| formula | symmetry | theory | cell volume per atom [Å³ per atom] | observed |
|---|---|---|---|---|
| YbPtSn | P-62m | r2SCAN | 22 | - |
| monoclinic AlIn2B2N5 | #8 | PBEsol | 10 | - |
| monoclinic Ga4Sc4Sr8O19 | #8 | r2SCAN | 14 | - |
| Ag2FeSnS4 | I-42m | r2SCAN | 23 | volume 22.57 Å³/atom (diffraction) |